DFT results

Task: estimate the GGA-PBEsol result for caesium auride [Pm$\bar{3}$m] (+2.4% biaxial strain parallel to (110)) (remark: doubtful).
Answer: conduction-band effective mass 0.23 m0

Q: What does HSE06@PBE give for trimagnesium diantimonide [P$\bar{3}$m1] (-1.5% axial strain in the [11$\bar{2}$0] direction)?
A: The calculated min. direct gap is 1.810 eV.

Q: What does RPBE give for elemental potassium [Im$\bar{3}$m]?
A: The atomic volume is 68 Å^3/atom.
Measurements on it find a volume of 71.77 Å³/atom (66 K, diffraction).

Task: estimate the r2SCAN meta-GGA result for intermetallic Th$_2$Pd [I4/mcm].
Answer: formation energy -0.5 eV per atom

Q: What does GGA-PBE give for AlTi4N3 [P63/mmc]?
A: The calculated density is 4.75 g/cm3, the E$_{hull}$ (compound itself excluded from the hull) is -24 meV atom⁻¹, the energy of cohesion is 6.52 eV per atom and the density of states at the Fermi energy is 0.16 per eV per atom.
As measured, AlTi4N3 (P63/mmc) has a density of 4.6 g/cm³ (polycrystal, less than 1 vol% TiN).

Task: estimate the r²SCAN+rVV10 result for the thallium mercury chloride TlHgCl$_3$ [Pnma].
Answer: atomic volume 28 Å^3/atom

Task: estimate the r2SCAN meta-GGA result for Be(CN)2 [P-43m].
Answer: calculated density 1.34 g/cm3, E$_{hull}$ (compound itself excluded from the hull) 342 meV atom⁻¹ and energy of cohesion 5.86 eV per atom

Task: estimate the VASP (PBEsol with hybrid band edges) result for InP with 15% GaP, doped with 10^19.2 cm⁻³ Mg, grown at 1000 °C with anion share 0.8 and 10^−1.5 bar of hydrogen, annealed at 375 °C.
Answer: log₁₀ of the hole density in cm⁻³ 18.48, decimal logarithm of the solubility in atoms per cubic centimetre 18.54 and supersaturation Δμ 0.162 eV

Task: estimate the GGA-PBEsol result for MgAuSb [F-43m].
Answer: Hill shear modulus 28.17 GPa, E$_{Hill}$ 75.63 GPa, elastic tensor component C$_{11}$ 104.7 GPa, elastic tensor component C$_{12}$ 67.70 GPa, elastic tensor component C$_{44}$ 37.33 GPa and highest Gamma-point phonon wavenumber of the calculated cell 219.8 cm-1

Task: estimate the GGA-PBEsol result for InBNSb [R3m].
Answer: elastic tensor component C$_{33}$ 213.0 GPa, elastic tensor component C$_{44}$ 32.60 GPa, Hill-averaged Poisson ratio 0.291, longitudinal wave speed c$_L$ in a polycrystal 5.002 km s⁻¹, polycrystalline shear wave velocity 2.718 km s⁻¹ and Debye temperature (elastic) 350.1 K

Task: estimate the r²SCAN+rVV10 result for ArNiF$_4$ [P$\bar{1}$].
Answer: atomic volume 15 Å^3/atom

Task: estimate the r²SCAN+rVV10 result for K$_3$Au(N$_3$)$_2$ [P$\bar{3}$m1].
Answer: calculated density 2.90 g/cm3, E$_{hull}$ (compound itself excluded from the hull) 78 meV atom⁻¹ and energy of cohesion 3.72 eV per atom